First-principles data

With GGA-PBEsol, we obtain for Hf3Be in P63/mmc a mean linear thermal expansion coefficient at 300 K of 8.246 10⁻⁶/K, a mean Grüneisen parameter at 300 K of 1.244, a heat capacity at constant pressure at 300 K of 96.76 J/(mol K) and an entropy at 298.15 K of 150.00 J/(mol K).
Calculations on Na2MgF4 in Pbam with r²SCAN+rVV10, harmonic, at constant volume yield a harmonic heat capacity at 298 K by r2SCAN of 149.1 J/(mol K).
With PET-OMAD, quasi-harmonic to first order, at constant pressure (on a structure that the potential relaxed and DFT didn't), we obtain for Na2AuBi in Cmcm a heat capacity at constant pressure at 300 K by a learned potential of 103.6 J/(mol K).
As measured, MgF2 (rutile, P42/mnm) at ambient pressure has a standard entropy of 57.2 J/(mol K) (298 K). With GGA-PBEsol, we obtain for rutile magnesium fluoride (MgF2) in P42/mnm (at 3 GPa) an entropy at 298.15 K of 56.16 J/(mol K).
Calculations on SrCa3S4 in Pm-3m with PET-OMAD-S (machine-learned potential) yield a mean linear thermal expansion coefficient at 300 K of 15.11 10⁻⁶/K, a mean Grüneisen parameter at 300 K of 1.574, a heat capacity at constant pressure at 300 K of 190.16 J/(mol K) and an entropy at 298.15 K of 241.84 J/(mol K).
Calculations on Ba2CuScO4 in P4/mmm with PBEsol, harmonic, at constant volume yield a harmonic heat capacity at 298 K by PBEsol of 169.6 J/(mol K).
When TaC (B1 (NaCl), Fm-3m) is measured, the linear thermal expansion coefficient is 6.3 10⁻⁶/K (MC_x). When TaC (Fm-3m) is measured, the linear thermal expansion coefficient is 7.08 10⁻⁶/K (polycrystal, 98.3% dense, 298 to 2273 K), the linear thermal expansion coefficient is 6.46 10⁻⁶/K and the heat capacity is 8.76 cal/(mol K) (298.15 K, low-temperature calorimetry). Calculations on WC-type tantalum carbide (TaC) in P-6m2 with PET-OMAD-S (machine-learned potential) yield a lowest optical phonon at the zone centre (negative if imaginary) of 445.1 cm⁻¹, a mean linear thermal expansion coefficient at 300 K of 6.613 10⁻⁶/K, a thermal expansion coefficient across the c axis at 300 K of 5.674 10⁻⁶/K, a thermal expansion coefficient along the c axis at 300 K of 8.491 10⁻⁶/K, a mean Grüneisen parameter at 300 K of 1.826 and a heat capacity at constant pressure at 300 K of 39.94 J/(mol K).
Calculations on ZrIrSb in F-43m (element: Sb) with PBEsol, harmonic, at constant volume yield a harmonic heat capacity at 298 K by PBEsol of 70.8 J/(mol K).
With PBEsol, harmonic, at constant volume, we obtain for NaAlSiS4 in I-4 a harmonic heat capacity at 298 K by PBEsol of 148.4 J/(mol K).
With PBEsol+DMFT at 600 K with a fixed double counting, we obtain for ZrNi4P2 in P42/mnm a magnetic ions' share of the states at the poorer edge of the gap by DMFT, taken as 0 if there is no gap or a wide band sets it of 0.0 % and an electronic heat capacity coefficient by DMFT of 19.6 mJ/(mol K²).
Calculations on C15 LaIr2 with GGA-PBEsol yield a lowest optical phonon at the zone centre (negative if imaginary) of 57.28 cm⁻¹, a mean linear thermal expansion coefficient at 300 K of 7.843 10⁻⁶/K, a mean Grüneisen parameter at 300 K of 2.090, a heat capacity at constant pressure at 300 K of 75.33 J/(mol K) and an entropy at 298.15 K of 128.91 J/(mol K).
Experimentally, PbTe (Fm-3m) has a linear thermal expansion coefficient of 19.8 10⁻⁶/K (300 K), a Grüneisen parameter of 2 (approximate value), a heat capacity of 50.7 J/(mol K) and a standard entropy of 110 J/(mol K) (altaite, 298.15 K). With PET-OMAD-S (machine-learned potential), we obtain for rock-salt lead telluride (PbTe) in Fm-3m a mean linear thermal expansion coefficient at 300 K of 24.76 10⁻⁶/K, a mean Grüneisen parameter at 300 K of 2.463, a heat capacity at constant pressure at 300 K of 52.10 J/(mol K) and an entropy at 298.15 K of 110.48 J/(mol K).